hexagonal Ni6Ge2Si (space group P-6)
functional: r²SCAN
ρ(300 K): 15.4 μΩ cm

L21 GaMnCo2
functional: GGA-PBEsol
ρ(300 K): 28.0 μΩ cm
lab value: resistivity = 130 μΩ cm (L2_1 full Heusler, single crystal, 290 K, electrical transport)

tetragonal SnZr2Zn (space group I4/mmm)
functional: GGA-PBEsol
ρ(300 K): 23.5 μΩ cm

monoclinic MoW3 (space group P2/m)
functional: PBEsol with spin–orbit coupling
ρ(300 K): 5.8 μΩ cm

monoclinic Ni2Pm5 (space group C2/c)
functional: r²SCAN
ρ(300 K): 246.1 μΩ cm

orthorhombic Sc4AsTe3 (space group Cmmm)
functional: r²SCAN
ρ(300 K): 45.0 μΩ cm

orthorhombic AgPd2Ca2 (space group Immm)
functional: r²SCAN
ρ(300 K): 7.2 μΩ cm

CoCuAl4 (space group R-3m), on the lattice of PtCuAl4
functional: r²SCAN
ρ(300 K): 12.1 μΩ cm

TiP-type zirconium monoarsenide, started as P63/mmc
functional: GGA-PBEsol
ρ(300 K): 30.9 μΩ cm
lab value: resistivity = 393 μΩ cm (powder, 300 K, four-lead)

hexagonal Rh3LaB2 (space group P6/mmm)
functional: r²SCAN
ρ(300 K): 32.0 μΩ cm

Hf2NbTe2 (space group I4/mmm)
functional: GGA-PBEsol
ρ(300 K): 28.9 μΩ cm

hexagonal InCu4Mn (space group P63mc)
functional: GGA-PBEsol
ρ(300 K): 18.0 μΩ cm